We ran DFT (LDA) on cubic potassium manganese fluoride and found that its μ_spin(Mn) is 3.97 Bohr magnetons. Measurements on it find an ordered moment of 5.1 μB (perovskite, for Mn, neutron diffraction).

We ran vdW-DF3-opt2 on pyrophanite (manganese titanate) and found that its μ_spin(Mn) is 3.86 Bohr magnetons. When MnTiO3 (R-3) is measured, the ordered moment is 4.529 μB (for Mn, 5 K, neutron powder diffraction).

When pyrite-type manganese diselenide is calculated with MS2, the μ_spin(Mn) is 4.26 Bohr magnetons. In experiments on it, the ordered moment is 5 μB (cubic, for Mn, 4.2 K).

When manganese(III) oxide (Mn2O3) (space group Pbca, #61) is calculated with DFT (r2SCAN), the μ_spin(Mn) is 3.32 Bohr magnetons. In experiments on Mn2O3 (Pbca), the ordered moment is 3.5 μB (for Mn, 2 K, neutron powder diffraction).